Calculated properties

Calculations on K3 Na1 O6 Sn2 (C2/m, no. 12) with r²SCAN yield an E_above_hull of 0.0 meV per atom, a cohesive energy of 4.11 eV atom⁻¹, a density of 4.64 g cm⁻³ and a formation energy per atom including spin-orbit coupling of -1.840 eV atom⁻¹. Calculations on N4 Th3 (R3̄m, no. 166) with HSE06+D3 yield a volume of 16 Å³/atom. Experimentally, N4 Th3 (R-3m) has a volume of 16.96 Å³/atom (diffraction). With r2SCAN+rVV10 with HSE06 band edges, we obtain for rhombohedral Sb(0001) on top of tetragonal ZnF₂(100) (remark: this method failed a lab check: a barrier's change between two metals on one substrate) a φ_Bn of 0.856 eV and a φ_Bp of 5.30 eV. With optB88-vdW, we obtain for Ba2 In3 Mg1 (Cm, no. 8) (P = 0.5 GPa) a density of states within about 0.2 eV of the Fermi energy of 0.570 states/eV per atom. Calculations on Ge2 Ti3 (P4/mbm, no. 127) with r²SCAN (remark: the magnetic order is undecided) yield a maximum magnetic moment on an individual atom of 0.37 Bohr magnetons, a saturation magnetization of 0.00 T, an absolute value of the spin polarization at E_F of 0.00 % and an energy by which FM order is favored over the best competing order of -3 meV per magnetic atom. Calculations on Na3Ca3AlAs4 (P63mc) with r2SCAN+rVV10 yield a ΔH_f of -1.0 eV atom⁻¹. Calculations on Au1 Ba1 Bi1 Te3 (P2₁/m, no. 11) with HSE06 yield a calculated minimum vertical gap between the valence and conduction bands of 1.04 eV, a calculated band gap in the presence of spin-orbit coupling of 0.24 eV and a calculated SOC-corrected minimum direct gap of 0.31 eV. With r2SCAN+rVV10, we obtain for B2 Ge1 O5 (P1, no. 1) a hole density-of-states effective mass of 7.6 m_e, a VB effective density of states at 300 K of 5.2e+20 per cm³ and an energy separation between the two highest valence bands of 0.14 eV. Calculations on Ca1 Ni1 (P6₃/mmc, no. 194) with r2SCAN+rVV10 yield a single-layer thickness (outermost atoms, center to center) of 3.59 Å, a single-layer strain on separation from the parent crystal of 1.8 %, a bulk interlayer spacing of 7.32 Å and a closest interlayer contact distance of 4.20 Å. With r²SCAN, we obtain for Ga1 La1 (P2₁2₁2₁, no. 19) a volume of 27 Å³/atom. Calculations on Li4NH (I41/a) with r²SCAN yield a highest infrared-active longitudinal optical mode frequency of 977 cm⁻¹. Calculations on a (101̄1) slab of F6 Ni1 Sr1 Zn1 (P3̄1c, no. 163) (F (out of SrF₂) termination above Zn, F, F, F and Ni, from the bulk band edges) with HSE06 yield a surface IP of 8.4 eV. Calculations on boron-site silicon paired with boron-site silicon (SiB–SiB) in c-BAs with HSE06 yield a defect magnetic moment μ in the q = +2 state of 0 Bohr magnetons, a defect magnetic moment μ in the q = +1 state of 1 Bohr magnetons and a defect magnetic moment μ in the q = 0 state of 0 Bohr magnetons. With r2SCAN+rVV10 with HSE06 band edges, we obtain for a native cadmium interstitial (Cdᵢ) in Cd3 Cl8 Hg1 (R3̄m, no. 166) (in equilibrium with the competing phases the host would decompose into) a ΔE_f(q = +2) with the Fermi energy at the VBM of -2.72 eV and a ΔE_f(q = 0) with the Fermi energy at the VBM of 2.95 eV. With r2SCAN+rVV10, we obtain for a Pd(111) coating on La₂SiO₅(100) (X1 oxyorthosilicate structure) an interfacial distance of 2.27 Å. With r2SCAN+rVV10, we obtain for Ga1 P1 Se4 (C222₁, no. 20) an electron effective mass for density of states calculations of 1.1 m_e, an effective density of states in the conduction band at 300 K of 2.9e+19 per cm³, an energy of the next conduction band above the lowest one of 0.14 eV, a valence-band hole effective mass of 0.64 m_e, a hole density-of-states effective mass of 0.60 m_e and a VB effective density of states at 300 K of 1.2e+19 per cm³. Calculations on Cs1 Nd1 O2 (R3̄m, no. 166) (P = 8 GPa) with PBEsol yield a lowest zone-centre optic mode frequency (negative when imaginary) of 60.24 cm⁻¹. With r2SCAN+rVV10, we obtain for C₁₁H₁₈EuI₂N₄O₃ (P1̄, no. 2) a total magnetic moment per atom of 0.2 μB per atom. Calculations on WTiPt2 (Cmmm) with SevenNet-l3i5 (machine-learned potential) yield a K_0 of 260 GPa. With HSE06, we obtain for Hf1 O3 Sn1 (R3̄, no. 148) a calculated minimum vertical gap between the valence and conduction bands of 4.52 eV, a calculated band gap in the presence of spin-orbit coupling of 3.63 eV, a density of 5.88 g cm⁻³ and an energy relative to competing phases of 102 meV per atom. Calculations on As2 Au1 F12 (P1̄, no. 2) with HSE06 yield a calculated minimum vertical gap between the valence and conduction bands of 3.21 eV and a calculated band gap in the presence of spin-orbit coupling of 3.05 eV. Calculations on zinc-site lithium (LiZn) in Cd1 Se8 Zn7 (F4̄3m, no. 216) (Wyckoff site 4b, x = 0.5, y = 0.5, z = 0.5, growth conditions minimizing the defect formation energy) with r2SCAN with HSE06 band edges yield a ΔE_f(q = +1) with the Fermi energy at the VBM of 1.28 eV, a ΔE_f(q = 0) with the Fermi energy at the VBM of 0.92 eV and a ΔE_f(q = -1) with the Fermi energy at the VBM of 1.04 eV. With r2SCAN+rVV10 and r2SCAN, we obtain for In1 S1 (R3m, no. 160) an electron Fröhlich coupling constant of 0.358, a binding energy of the electron polaron of 14 meV, a polaron effective mass m*_p (electron) of 0.19 m_e, a Fröhlich α (holes) of 0.703, a hole polaron binding energy of 27 meV and a polaron-renormalized hole effective mass of 0.45 m_e. Calculations on Rh on Zn's site in ZnInGaO4 (R3m) with r2SCAN with HSE06 band edges (remark: further charges may be stable) yield a N_unpaired (q = +3) of 0.00, a N_unpaired (q = +2) of 1, a N_unpaired (q = +1) of 2 and a N_unpaired (q = 0) of 1.